CuAg₂CaF₈ in I-4, #82 by GGA-PBEsol => density of states within about 0.4 eV of the Fermi energy 0.402 states/eV per atom, spin polarisation in the vicinity of the Fermi level 9.22 %, maximum spin magnetic moment on a single atom 0.486 μ_B
In₂Mg₆Ac in P4/mmm, #123 by r²SCAN => plasma frequency 4.80 eV, RMS Fermi velocity 8.07 ×10⁵ m/s, product of electrical resistivity ρ and carrier mean free path λ 18.0 ×10⁻¹⁶ Ω m², lowest free-carrier plasma energy 4.67 eV, maximum plasma frequency 5.06 eV, ρ0λ along the best axis 16.1 ×10⁻¹⁶ Ω m²
Al₃Sr₄Ge in Pmm2, #25 by r²SCAN => average Bader volume of Sr 23.5 Å³, average Bader volume of Al 39.8 Å³, average Bader volume of Ge 45.4 Å³
diamond-type C(111)–Ba(110) interface by r2SCAN+rVV10 with HSE06 band edges => electron barrier height 3.39 eV
B1 MgTe by MS-PBEl => volume per atom 26.6 Å³ per atom; vs measured: MgTe (P63mc): volume 32.42 Å³/atom (diffraction)
VNa₂OF₄ in C2/c, #15 by HSE => maximum absolute site-projected moment within V spheres 0.73 μ_B, maximum absolute site-projected moment within O spheres 0.10 μ_B
Rh₂NiY₄ in R-3m, #166 by r²SCAN => unscreened free-electron (Drude) plasma energy 4.00 eV, lowest of the three principal unscreened plasma energies 3.84 eV, energy of the lowest-lying plasmon 11.25 eV, −ε1/ε2 at 633 nm 0.25, absorptance averaged over the solar spectrum in the opaque limit 45 %, luminous transmittance of a 10 nm thick film 38 %
R-3m GeSb2Te4(0001) on Fm-3m BaF2(111) by r2SCAN+rVV10 with HSE06 band edges => VBO (GeSb₂Te₄ relative to BaF₂) 4.26 eV, CBO (GeSb₂Te₄ relative to BaF₂) -4.35 eV